Ag2NpO2(PO4)2 [C2/m] by r²SCAN → magnetisation μ$_{0M}$ 0.055 T
phi-Mn$_{3}$Al$_{10}$, j: 0.38, double counting: fixed, bands: pbesol, kelvin: 600 by PBEsol+DMFT at 600 K with J = 0.38 eV and a fixed double counting → percentage of magnetic-ion-derived states at the poorer edge of the DMFT gap E$_{g}$, reported as 0 if E$_{g}$ is zero or set by a wide band 0.00 %
La2O3, O migration by the vacancy mechanism, hexagonal, charge +2 by RPA+ on r2SCAN's orbitals (remark: not checked against measurements) → 1NN hop barrier (d = 2.89 Å) 0.79 eV
GaAl$_{3}$N$_{3}$P [Cm, #8], biaxially strained by +3% in the (010) plane by r²SCAN → cell parameter a 12.54 Å, cell length b 3.252 Å, c-axis lattice parameter 5.910 Å, crystallographic density D$_{x}$ 3.464 g/cc, average nearest-neighbor distance 1.980 Å, shortest P–neighbor distance in the first coordination shell 2.234 Å
NbVAu2 [P4/mmm], -0.75% biaxial strain in the (110) plane by HSE03 → frequency of the lowest Γ-point optical mode (negative values denote imaginary frequencies) 74.69 cm-1
silver titanium fluoride (AgTiF$_{6}$) [P$\bar{1}$, #2] by r2SCAN and HSE06 → strongest infrared line wavenumber 471 cm-1, highest infrared intensity among the vibrational modes 1326 km/mol, total intensity of the IR-active modes 4389 km/mol, highest polar longitudinal optical phonon frequency 743 cm-1
RhCu6Au [P4/mmm] by r²SCAN → nearest-neighbour spacing d(Cu–Cu) 2.58 Å, shortest Rh–Cu bond length 2.58 Å, shortest Cu–Au bond length 2.61 Å
C$_{4}$H$_{10}$Cl$_{4}$O$_{2}$W [Cc, #9] by r2SCAN+rVV10 → modulus of the W atomic spin moment with SO coupling 0.98 Bohr magnetons, total m$_{s}$ (with SOC) 1.96 μB per formula unit
Hf2SnC MAX phase [P63/mmc] by GGA-PBEsol → K$_{0}$ 149 GPa [experiment: bulk modulus 169 GPa (MAX phase)]
zincblende cadmium sulfide, -0.5% [001] uniaxial strain by PET-OMat-S (machine-learned potential) → volume 26.1 Å³ per atom [experiment: unstrained CdS (F-43m): volume 24.81 Å³/atom (diffraction)]
nickel rhodium germanide (Ni$_{2}$RhGe) [Fmmm, #69] by r²SCAN → occupation n_3d per Ni atom 8.8, centre of gravity of the occupied Ni 3d states with respect to the Fermi energy -1.94 eV, occupation n_4d per Rh atom 8.4, centre of gravity of the occupied Rh 4d states with respect to the Fermi energy -3.05 eV, occupation n_4s per Ge atom 1.5, centre of gravity of the occupied Ge 4s states with respect to the Fermi energy -9.72 eV
LaGeN2 [C2/c] by HSE → theoretical energy gap 2.15 eV
Hf (10$\bar{1}$0) (P6$_{3}$/mmc)/La$_{2}$O$_{2}$Te (102) (I4/mmm) junction by r2SCAN+rVV10 → d$_{min}$ (film–substrate) 2.06 Å, interface dipole potential 2.16 eV
LaAsTe [P4/nmm, #129] by r2SCAN+rVV10 → hyperbolic spectral bandwidth Δ(ħω) 0.52 eV, average interband dielectric loss factor ε″ over the 800–2500 nm band 14
Ag$_{4}$Zn$_{5}$Al$_{2}$ intermetallic [P2/m, #10] by r²SCAN → unscreened free-carrier plasma energy ħω_p 6.50 eV, minimum unscreened ħω_p over polarizations 5.90 eV, energy of the lowest plasmon mode 11.99 eV, quasi-static Q$_{LSPR}$ (−ε$_{1}$/ε$_{2}$) at 633 nm 0.58, fraction of incident sunlight absorbed by an opaque specimen 25 %, luminous transmittance of a 10 nm thick film 13 %
strontium palladium gallium germanide (SrPdGa$_{2}$Ge) [Imm2, #44] by r²SCAN → density of states at the Fermi energy 0.29 per eV per atom
UMo13P9 [P-6m2] by r²SCAN → mean Bader basin volume V$_{Bader}$ of U 18.8 Å3, mean Bader basin volume V$_{Bader}$ of Mo 14.0 Å3, mean Bader basin volume V$_{Bader}$ of P 15.1 Å3
chromium nickel boride (Cr$_{2}$NiB$_{2}$) [Immm, #71] by r²SCAN → density of electronic states g(E) within roughly 0.4 eV on either side of the Fermi level 0.592 states/eV per atom
KCdPO$_{4}$ [Cmcm, #63] by r2SCAN shifted to the HSE06 gap → static refractive index n(0) 1.69, high-frequency relative permittivity 2.87, 589 nm refractive index 1.71, long-wavelength birefringence 0.044, optical anisotropy Δn (589 nm) 0.047, V$_{d}$ 57
Cd$_{2}$GeSe$_{4}$ [I$\bar{4}$2m, #121] by r2SCAN+rVV10 → VB1–VB2 splitting 0.00 eV
ordered In$_{0.875}$Ga$_{0.125}$P [F$\bar{4}$3m, #216] by HSE06 with spin–orbit coupling → 900 K conductivity-to-relaxation-time ratio (undoped) 0.00083 ×10¹⁸ per Ω m s
Zr$_{2}$FeCu intermetallic [P4/mmm, #123] by r²SCAN → interband contribution to ε$_{2}$ at 3 eV 14, interband contribution to ε$_{2}$ at 5 eV 9.1
Fr2ZnF5 [P4/mmm] by r²SCAN → volume 22.7 Å³ per atom
CdCl2-type ferrous chloride by optB86b-vdW → volume 20.4 Å³ per atom [experiment: volume 21.91 Å³/atom (diffraction)]
MgB$_{2}$C$_{2}$ [Pnnm, #58], +5.4% shear, axes [010] and [001] by GGA-PBEsol → theoretical direct gap E$_{g}$,dir 1.673 eV
ThPa$_{2}$Fe intermetallic [Cmcm, #63] by r²SCAN → density of states at the Fermi energy 1.18 per eV per atom
Ti5Mo [P-1], (001) surface, 6.6 Å film by HSE → density of electronic states g(E) within roughly 0.2 eV on either side of the Fermi level 1.139 states/eV per atom
magnesium tin telluride (MgSn$_{4}$Te$_{5}$) [R$\bar{3}$m, #166] by r2SCAN+rVV10 → one-dimensional r.m.s. amplitude of vibration of magnesium atoms at 0 K 0.069 Å, one-dimensional r.m.s. amplitude of vibration of tin atoms at 0 K 0.046 Å, one-dimensional r.m.s. amplitude of vibration of tellurium atoms at 0 K 0.041 Å
Sr$_{6}$ZnBi$_{2}$ intermetallic [P$\bar{6}$2m, #189] by r2SCAN+rVV10 → shear elastic modulus 16.0 GPa, Young's modulus of elasticity 40.0 GPa, transverse contraction ratio 0.25, crystallographic density D$_{x}$ 4.88 g/cc, modulus of hydrostatic compression 26.3 GPa, Ranganathan–Ostoja-Starzewski anisotropy index 0.36
BaBi intermetallic [P6$_{3}$/mmc, #194] by r2SCAN+rVV10 (remark: metallic, and in good metals electrons carry most of the heat) → bulk modulus divided by modulus of rigidity 1.89, speed of longitudinal sound waves 2.83 km/s, transverse acoustic velocity 1.57 km/s, average speed of sound 1.75 km/s, Debye temperature 147 K, κ$_{min}$ 0.26 W/(m K)
CsCl-type NiMn, -1.6% [110] uniaxial strain by HSE (remark: without LO-TO splitting) → ω$_{max}$(Γ) 266 cm-1
YCu$_{5}$ (11$\bar{2}$1) (P6/mmm)/WSi$_{2}$ (101) (I4/mmm) junction by r2SCAN+rVV10 → work of separation 3.26 J/m2, d$_{min}$ (film–substrate) 2.28 Å, Φ(film) − Φ(substrate) -1.15 eV